- Sn3PbO8 (space group Immm): DFT (PBEsol) mean linear expansion coefficient α at 300 K 3.902 10⁻⁶/K, average Grüneisen parameter at 300 K 0.785, heat capacity Cp at 300 K 232.0 J/(mol K), S at 298.15 K 241.4 J/(mol K)
- wurtzite AlN (space group P63mc): PET-OMAD-S (machine-learned potential) mean linear expansion coefficient α at 300 K 3.360 10⁻⁶/K, average Grüneisen parameter at 300 K 0.800, heat capacity Cp at 300 K 30.80 J/(mol K), S at 298.15 K 21.12 J/(mol K); vs lab value: linear thermal expansion coefficient 4 10⁻⁶/K (298 to 473 K), heat capacity 30 J/(mol K) (wurtzite, 300 K), standard entropy 20.2 J/(mol K) (298.15 K, evaluated compilation)
- CsCl-type LaIn (space group Pm-3m): DFT (PBEsol) mean linear expansion coefficient α at 300 K 11.95 10⁻⁶/K, average Grüneisen parameter at 300 K 1.391, heat capacity Cp at 300 K 50.66 J/(mol K), S at 298.15 K 99.34 J/(mol K)
- Zn3HgSe4 (space group P-43m): PET-OMAD-S (machine-learned potential) mean linear expansion coefficient α at 300 K 6.483 10⁻⁶/K, average Grüneisen parameter at 300 K 0.695, heat capacity Cp at 300 K 191.52 J/(mol K), S at 298.15 K 316.08 J/(mol K)
- ScPd (space group Pm-3m): PET-OMAD-S (machine-learned potential) mean linear expansion coefficient α at 300 K 14.55 10⁻⁶/K, average Grüneisen parameter at 300 K 2.164, heat capacity Cp at 300 K 49.12 J/(mol K), S at 298.15 K 78.58 J/(mol K)
- B1 ScSe: DFT (PBEsol) mean linear expansion coefficient α at 300 K 14.70 10⁻⁶/K, average Grüneisen parameter at 300 K 2.001, heat capacity Cp at 300 K 49.24 J/(mol K), S at 298.15 K 69.24 J/(mol K)
- AlB2-type NbB2: PET-OMAD-S (machine-learned potential) mean linear expansion coefficient α at 300 K 8.344 10⁻⁶/K, average Grüneisen parameter at 300 K 2.069, heat capacity Cp at 300 K 50.73 J/(mol K), S at 298.15 K 40.71 J/(mol K); vs lab value: linear thermal expansion coefficient 8 10⁻⁶/K, heat capacity 11.445 cal/(mol K) (298 K), standard entropy 37.66 J/(mol K) (298 K)
- B2 LaCd, external pressure of 1 GPa: DFT (PBEsol) mean linear expansion coefficient α at 300 K 9.245 10⁻⁶/K, average Grüneisen parameter at 300 K 1.016, heat capacity Cp at 300 K 51.24 J/(mol K), S at 298.15 K 103.68 J/(mol K)
- alpha-Ca: DFT (PBEsol) mean linear expansion coefficient α at 300 K 20.24 10⁻⁶/K, average Grüneisen parameter at 300 K 1.066, heat capacity Cp at 300 K 25.61 J/(mol K), S at 298.15 K 42.18 J/(mol K); vs lab value: linear thermal expansion coefficient 22 10⁻⁶/K (α (A1), 273 to 373 K), Grüneisen parameter 1.1, heat capacity 25.31 J/(mol K) (α, 298.15 K), standard entropy 41.6 J/(mol K) (298.15 K)
- rock-salt BaO (space group Fm-3m): DFT-LDA mean linear expansion coefficient α at 300 K 12.61 10⁻⁶/K, average Grüneisen parameter at 300 K 1.708, heat capacity Cp at 300 K 47.66 J/(mol K), S at 298.15 K 70.18 J/(mol K); vs lab value: linear thermal expansion coefficient 17.8 10⁻⁶/K (cubic), Grüneisen parameter 1.631 (rock salt, 298 K), heat capacity 47.4 J/(mol K) (298.15 K), standard entropy 70.29 J/(mol K) (298 K)
- Al (space group Fm-3m): DFT-LDA mean linear expansion coefficient α at 300 K 19.80 10⁻⁶/K, average Grüneisen parameter at 300 K 2.079, heat capacity Cp at 300 K 23.85 J/(mol K), S at 298.15 K 26.87 J/(mol K); vs lab value: linear thermal expansion coefficient 23.6 10⁻⁶/K (fcc), Grüneisen parameter 2.16 (ambient density, from static thermodynamic data), heat capacity 24.3 J/(mol K) (at STP), standard entropy 28.33 J/(mol K) (298.15 K)
- NaCl-type KI: DFT (PBEsol) mean linear expansion coefficient α at 300 K 41.02 10⁻⁶/K, average Grüneisen parameter at 300 K 1.584, heat capacity Cp at 300 K 52.16 J/(mol K), S at 298.15 K 106.76 J/(mol K); vs lab value: linear thermal expansion coefficient 41.2 10⁻⁶/K (300 K), Grüneisen parameter 1.61 (3-layer polytype, from expansion and compressibility, Cv taken as 3R), heat capacity 52.8 J/(mol K) (300 K), standard entropy 106.3 J/(mol K) (298.15 K, evaluated compilation)